First-principles data

Compound	Space group	Functional	Result	experiment
NaV₂O₄	Pmmn, No. 59	r2SCAN+U	average volume per atom 11.9 Å3/atom	NaV2O4 (C2/c): volume = 11.58 Å³/atom (293 K, diffraction)
Tl3Pu3HfS8	R-3m	r2SCAN+rVV10	Bader volume averaged over Tl sites 30.8 Å³; Bader volume averaged over Pu sites 20.5 Å³; Bader volume averaged over Hf sites 12.6 Å³; Bader volume averaged over S sites 29.4 Å³	-
CsCl-type CaPd	Pm3̄m, No. 221	r2SCAN	Ca 3d contribution to N(EF) in states per eV per Ca atom 0.26; Pd 4d contribution to N(EF) in states per eV per Pd atom 0.14	-
scheelite-type lead molybdenum oxide	-	PBE	unit-cell edge length a 5.510 angstrom; lattice parameter c 12.313 angstrom	a = 5.435, c = 12.11 Å (wulfenite)